DFT results

compound	space group	system	functional	remark	result	observed
LaMgBi2	P4/nmm	-	r2SCAN+rVV10	-	5d orbital population per La atom (occupied states) 2.3; 4f orbital population per La atom (occupied states) 0.2; lanthanum 4f band centre (filled states only, Fermi level at zero) -1.78 eV; 6s orbital population per Bi atom (occupied states) 1.7; bismuth 6s band centre (filled states only, Fermi level at zero) -11.32 eV; 6p orbital population per Bi atom (occupied states) 3.7	-
Y<sub>2</sub>TaRu<sub>5</sub>Si<sub>2</sub>	P4/mbm, tetragonal	-	DFT-r2SCAN	-	unscreened Drude plasma energy 2.55 eV; smallest principal Drude plasma energy ħω_p 2.36 eV; lowest-energy plasmon 19.78 eV; absorptance averaged over the solar spectrum in the opaque limit 51 %; luminous transmittance T<sub>lum</sub> for a 10 nm thin film 20 %; hyperbolic bandwidth 0.00 eV	-
calcium magnesium tungstate(0 0 1) surface	P2<sub>1</sub>/c, monoclinic	outermost layer Ca<sub>2</sub>O<sub>2</sub>, subsurface 2 O and, on the other side, outermost layer 2 O, subsurface MgW	DFT-r2SCAN	-	mean specific surface energy 1.36 J/m2; E<sub>SS</sub> − E<sub>V</sub> (filled surface states) 0.83 eV; mean direction-averaged surface stress (tensile positive) 0.9 N/m	-
Ba2Ca2P2Se	I4/mmm	-	r2SCAN+rVV10	-	5p orbital population per Ba atom (occupied states) 6.0; occupied Ba 5p band center relative to the valence band maximum -13.76 eV; 3p orbital population per P atom (occupied states) 4.9; occupied P 3p band center relative to the valence band maximum -1.00 eV; 4p orbital population per Se atom (occupied states) 5.4; occupied Se 4p band center relative to the valence band maximum -3.63 eV	-
galena (PbS)	Fm-3m	-	r2SCAN+rVV10	without LO-TO splitting	highest-frequency Γ mode without LO–TO splitting 62 cm^-1	highest zone-centre phonon = 65 cm⁻¹ (at 300 K)
Mg5Au2	P63/mmc	neutral Mg vacancy, Mg-rich	DFT-r2SCAN	-	formation enthalpy 1.26 eV	-
Cd<sub>3</sub>TeS<sub>2</sub>	C2, monoclinic	-	Stillinger-Weber (force field)	doubtful: the cell and its end members may not have kept one structure	excess enthalpy over a mechanical mixture of P3121 CdTe and P3121 CdS 19.10 meV per atom	-
Ag2MnSbSe4	Pmn21	-	DFT-HSE06	doubtful: the cells may be in different spin or electronic states, so their differences needn't come from the stated change	maximum spin magnetic moment on a single atom 4.247 Bohr magnetons	-
ScMgZrCu	P4mm, tetragonal	-	DFT-r2SCAN	-	mean atoms-in-molecules (AIM) charge on Sc 1.28 e; mean atoms-in-molecules (AIM) charge on Mg 1.26 e; mean atoms-in-molecules (AIM) charge on Zr -0.82 e; mean atoms-in-molecules (AIM) charge on Cu -1.72 e	-
H2SO5	Pbca	-	r2SCAN+rVV10 shifted to the HSE06 gap	-	static refractive index n(0) 1.58; electronic contribution to the dielectric constant 2.50; n(589 nm) 1.59; long-wavelength Δn 0.137; birefringence value (Δn) at λ = 589 nm 0.144; Abbe number 79	-
CBrN	Pmmn	-	rVV10	-	softest optical mode frequency at q = 0 (negative if unstable) 55.48 cm^-1	-
Ba<sub>2</sub>CaPd<sub>3</sub>O<sub>6</sub>	Fmmm, orthorhombic	La substituting for Ba (LaBa), 8f site at (0.25, 0.25, 0.25)	r2SCAN with HSE06 band edges	further charges may be stable	(+1/0) donor level above the valence band 1.98 eV; (+1/0) donor level below the conduction band 1.08 eV	-
KLiPuBr<sub>5</sub>	C2/c, monoclinic	-	DFT-HSE06	-	calculated minimum direct band gap 3.35 eV	-
CaCuAl6	P4/mmm	-	DFT-r2SCAN	-	intraband plasma frequency 4.46 eV; rms electron group velocity at E<sub>F</sub> 8.90 ×10⁵ m/s; product of resistivity and mean free path 23.2 ×10⁻¹⁶ Ω m²; ħω_p,min 3.76 eV; largest principal plasma frequency 4.77 eV; resistivity × MFP along the best axis 21.1 ×10⁻¹⁶ Ω m²	-
LiFe<sub>2</sub>P<sub>2</sub>	I4/mmm, tetragonal	-	DFT-r2SCAN	-	mass density 4.76 g/cc; E<sub>hull</sub> (compound itself excluded from the hull) 66 meV per atom; energy of cohesion 4.01 eV per atom; D(E<sub>F</sub>) 0.34 per eV per atom	-
MgMnP	P4/nmm, tetragonal	-	DFT-r2SCAN	-	D(E<sub>F</sub>) 0.39 per eV per atom	-
Ga<sub>4</sub>AsP<sub>3</sub>	P-43m, cubic	As-on-Ga antisite (AsGa), growth conditions most conducive to defect formation	r2SCAN with HSE06 band edges	-	ΔE<sub>f</sub>(q = +2) with the Fermi energy at the VBM 0.34 eV; ΔE<sub>f</sub>(q = +1) with the Fermi energy at the VBM 0.92 eV; ΔE<sub>f</sub>(q = 0) with the Fermi energy at the VBM 1.92 eV; ΔE<sub>f</sub>(q = -1) with the Fermi energy at the VBM 3.83 eV; ΔE<sub>f</sub>(q = -2) with the Fermi energy at the VBM 5.80 eV	-
BaRu4Ge4	I4/m	-	DFT-r2SCAN	-	elastic constant C<sub>11</sub> 187 GPa; elastic constant C<sub>12</sub> 122 GPa; elastic constant C<sub>13</sub> 113 GPa; elastic constant C<sub>33</sub> 211 GPa; elastic constant C<sub>44</sub> 51.8 GPa; elastic constant C<sub>66</sub> 103 GPa	-
Ca<sub>6</sub>Ge<sub>2</sub>O	Fm-3m, cubic	-	DFT-r2SCAN	-	B/G 1.09; P-wave velocity V<sub>P</sub> 5.79 km s⁻¹; transverse acoustic velocity 3.72 km s⁻¹; average elastic wave velocity v<sub>m</sub> 4.08 km s⁻¹; Debye temperature θ<sub>D</sub> 420 K; minimum lattice thermal conductivity 0.88 W/(m K)	-
C<sub>5</sub>H<sub>4</sub>CdN<sub>2</sub>O<sub>5</sub>	P2<sub>1</sub>/c, monoclinic	-	r2SCAN+rVV10	-	enthalpy of formation -0.74 eV per atom	-
I4/mmm TiAl3(112) on Cmc21 Zn2PN3(100)	-	-	r2SCAN+rVV10	this method failed a lab check: work of separation	work of separation (WoS) 2.10 J/m2	-
L12 TiPt<sub>3</sub>	-	p-type transport	r2SCAN+SOC	The undoped crystal's own electrons and holes change the coefficient by 10 μV/K or more up to 10²¹ per cm³ at 300 K, up to 10²¹ at 600 K and up to 10²¹ at 900 K, and the second set's often at heavier doping and lower temperature too. Those values, of which some even have their sign reversed, hang on the overlap, and on giving electrons and holes the same relaxation time. HSE06 gives these bands no gap	Seebeck coefficient S at T = 300 K and doping concentration 1e+18 cm⁻³ -13 μV/K; Seebeck coefficient S at T = 300 K and doping concentration 1e+19 cm⁻³ -13 μV/K; Seebeck coefficient S at T = 300 K and doping concentration 1e+20 cm⁻³ -12 μV/K; Seebeck coefficient S at T = 300 K and doping concentration 1e+21 cm⁻³ -3 μV/K	-
BaSrSb<sub>4</sub>	Pm, monoclinic	-	r2SCAN+rVV10	-	mean atoms-in-molecules (AIM) charge on Ba 1.26 e; mean atoms-in-molecules (AIM) charge on Sr 1.39 e; mean atoms-in-molecules (AIM) charge on Sb -0.66 e	-
AgBiSCl2	Cmcm	interstitial H	r2SCAN with HSE06 band edges	-	number of singly occupied orbitals in the +1 charge state 0.00; number of singly occupied orbitals in the 0 charge state 1; number of singly occupied orbitals in the -1 charge state 0.00	-
Li<sub>4</sub>Re<sub>2</sub>O<sub>9</sub>	P-3c1, trigonal	-	DFT-r2SCAN	-	volume 10.3 A^3/atom	-
Ba<sub>3</sub>Sr<sub>2</sub>Ca<sub>2</sub>	C2/m, monoclinic	-	DFT-r2SCAN	-	orbital-resolved DOS at E<sub>F</sub> for Ba 5d (eV⁻¹ per Ba atom) 0.64; orbital-resolved DOS at E<sub>F</sub> for Sr 4d (eV⁻¹ per Sr atom) 0.44; orbital-resolved DOS at E<sub>F</sub> for Ca 3d (eV⁻¹ per Ca atom) 0.32	-
C<sub>12</sub>H<sub>14</sub>CdCl<sub>2</sub>N<sub>2</sub>	P2<sub>1</sub>/c, monoclinic	-	r2SCAN+rVV10	-	B<sub>0</sub> 14 GPa	-
LiMn<sub>3</sub>F<sub>7</sub>	Cmcm, orthorhombic	-	r2SCAN+U	-	effective mass of electrons along the crystallographic c axis 0.55 m_e; electron m* (∥ a) 0.57 m_e; effective electron mass in the b direction 0.60 m_e	-
Cr<sub>2</sub>IrC	P6<sub>3</sub>/mmc, hexagonal	-	DFT-r2SCAN	-	imaginary part of the interband dielectric function at 3 eV 18; imaginary part of the interband dielectric function at 5 eV 9.5	-
tetragonal BiOF(001)/cubic MgO(100) heterojunction	-	-	r2SCAN+rVV10 with HSE06 band edges	-	band offset VBM(BiOF) − VBM(MgO) -1.07 eV; band offset CBM(BiOF) − CBM(MgO) -3.56 eV	-
CaNiC	P4<sub>2</sub>/mmc, tetragonal	-	WC	-	softest optical mode frequency at q = 0 (negative if unstable) 89.32 cm^-1	-
Pd<sub>5</sub>AuAs	P4/mmm, tetragonal	-	DFT-r2SCAN	-	enthalpy of formation -0.25 eV per atom	-